First-principles data

1. C2H3AuClN (space group P21/m), at a pressure of 2 GPa: HSE06+D3(BJ) calculated minimum direct energy gap 4.359 eV
2. NbLi7O6 (space group R3), biaxially strained by +2% in the (11-20) plane: DFT (PBEsol) calculated minimum direct energy gap 3.978 eV
3. delafossite silver aluminium oxide (space group R-3m), biaxially strained by +0.75% in the (10-10) plane: DFT (PBEsol) calculated minimum direct energy gap 2.810 eV
4. Hf2La2O5Se2 (space group I4/mmm), under biaxial strain of +1.5% in the (001) plane, other dimensions fixed: HSE06 hybrid DFT calculated minimum direct energy gap 3.007 eV
5. PdLiKF6 (space group P312): DD-RSH-CAM calculated minimum direct energy gap 9.304 eV
6. HgCdS2 (space group R3m), at a pressure of 6 GPa: HSE06 hybrid DFT calculated minimum direct energy gap 1.159 eV
7. AlGa4Sb5 (space group Cm), biaxially strained by -1.6% in the (11-20) plane: r2SCAN meta-GGA calculated minimum direct energy gap 0.519 eV [experiment: Al0.2Ga0.8Sb (alloy, F-43m): band gap = 0.94 eV (300 K, cast ingot, p-type 8.6e17 to 2.8e18 cm-3, optical)]
8. MgHgO2 (space group R-3m), +1.2% uniaxial strain along [0001]: HSE06 hybrid DFT calculated minimum direct energy gap 3.642 eV
9. TlBiF6 (space group R-3), biaxially strained by -1.2% in the (10-10) plane: HSE06 hybrid DFT calculated minimum direct energy gap 4.391 eV
10. BeCaBaSb2 (space group Cmc21), at a pressure of 0.5 GPa: HSE06 hybrid DFT calculated minimum direct energy gap 0.813 eV
11. LaH2I (space group P-3m1), +5.4% shear strain between [11-20] and [0001]: DD-r2SCANH calculated minimum direct energy gap 4.080 eV
12. Al3InPAs3 (space group Pmm2): DD-r2SCANH calculated minimum direct energy gap 2.256 eV
13. GeSi3 (space group P-4m2): r2SCAN meta-GGA calculated minimum direct energy gap 0.849 eV
14. LiN3 (lithium azide) (space group R-3m), (11-20) surface, thickness t = 6.5 Å: WC calculated minimum direct energy gap 3.981 eV
15. AuC6F5 (space group Cmcm): rev-vdW-DF2 calculated minimum direct energy gap 2.508 eV
16. vysotskite (PdS) (space group P42/m), +2.4% uniaxial strain along [100]: r2SCAN0 calculated minimum direct energy gap 1.925 eV [experiment: unstrained PdS (P42/m): band gap = 1.6 eV]
17. SrCuAgSnSSe3 (space group P1): M08-SO calculated minimum direct energy gap 3.848 eV
18. Sr2Ta2O7 (strontium pyrotantalate) (space group Cmcm), at a pressure of 5 GPa: HSE06 hybrid DFT calculated minimum direct energy gap 4.445 eV [experiment: Sr2Ta2O7 (Cmcm) at ambient pressure: band gap = 4.6 eV]
19. AlGa2B2N5 (space group Imm2), +5.4% shear, axes [010] and [001]: HSE06 hybrid DFT calculated minimum direct energy gap 4.190 eV, optical transition energy (median) 10.59 eV
20. WF3 (space group C2/m), +2.4% biaxial strain in the (001) plane: r2SCAN+rVV10 calculated minimum direct energy gap 0.692 eV
21. BrF5 (bromine(V) fluoride) (space group Cmc21), at a pressure of 4.5 GPa: TM calculated minimum direct energy gap 3.701 eV
22. Hg2CdMgSe4 (space group I-42m), biaxially strained by +1% in the (110) plane: HSE06 hybrid DFT calculated minimum direct energy gap 1.028 eV, strain-induced change in total energy 1.320 meV per atom, average in-plane stress (tensile positive) 0.788 GPa
23. YBaSe2F (space group P4/mmm): HSE06 hybrid DFT calculated minimum direct energy gap 2.703 eV
24. K5NaP2 (space group P3m1): HSEsol calculated minimum direct energy gap 0.896 eV